Calculated properties

crystal; symmetry; method; result; expt.
rhombohedral ZnIn2S4; R3m; HSE06; "calculated lowest direct bandgap 1.10 eV; calculated E_gap with SO coupling 1.09 eV"; band gap 2.86 eV (single crystal, optical absorption at room temperature)
BaPdV2O8; P-3; r²SCAN; calculated lowest direct bandgap 2.20 eV; -
NaBi(SeO4)2; C2/m; HSE06; "calculated lowest direct bandgap 4.93 eV; calculated E_gap with SO coupling 4.03 eV; calculated smallest same-k valence-to-conduction gap with SOC 4.34 eV"; -
Lu₆SeO₁₂; R3̄, #148; HSE06; "calculated lowest direct bandgap 3.73 eV; calculated E_gap with SO coupling 3.62 eV; calculated smallest same-k valence-to-conduction gap with SOC 3.70 eV"; -
CaB4O7; Pmn21; HSE06; "calculated lowest direct bandgap 8.93 eV; calculated E_gap with SO coupling 8.59 eV"; -
Li4Al3Ge3O12I; P-43n; HSE06; "calculated lowest direct bandgap 4.65 eV; calculated E_gap with SO coupling 4.36 eV; calculated smallest same-k valence-to-conduction gap with SOC 4.36 eV"; -
ordered Mg₀.₅Hg₀.₅Te; I4̄2d, #122; HSE06; "calculated lowest direct bandgap 1.55 eV; mass per unit volume 5.75 g/cm3; decomposition energy ΔE_d (compound minus competing phases) 10 meV/atom"; -
magnesium dioxide; Pa3̄, #205; HSE06; calculated lowest direct bandgap 6.51 eV; MgO2 (Pa-3): optical gap 4.41 eV (nanostructure, UV-Vis absorption)
magnesium bismuthate; P3̄1m, #162; HSE06; "calculated lowest direct bandgap 2.14 eV; calculated E_gap with SO coupling 2.08 eV"; Bi2MgO6 (trirutile, P42/mnm): band gap 1.61 eV, band gap 1.66 eV (powder, UV-Vis diffuse reflectance)
BaIn₂O₄; P2₁/c, #14; r²SCAN; calculated lowest direct bandgap 1.76 eV; band gap 2.8 eV (monoclinic, powder, diffuse reflectance)
Ga2BAs3; Cmc21; HSE06; "calculated lowest direct bandgap 1.52 eV; calculated E_gap with SO coupling 1.42 eV"; -
Na2Mn2TiSe6; C2/m; HSE06; calculated lowest direct bandgap 0.78 eV; -
C6H5N3O3; P21/c; HSE06; "calculated lowest direct bandgap 3.81 eV; calculated E_gap with SO coupling 3.81 eV"; -
iron monosulfide; C2/c, #15; r²SCAN; calculated lowest direct bandgap 0.39 eV; FeS (P-62c): band gap 0.1 eV (p-type)
chromium(III) nitride; P6₃/mmc, #194; HSE06; calculated lowest direct bandgap 2.46 eV; -
NiPS; Pbcn, #60; HSE06+D3; "calculated lowest direct bandgap 1.87 eV; mass per unit volume 4.52 g/cm3; decomposition energy ΔE_d (compound minus competing phases) 41 meV/atom"; -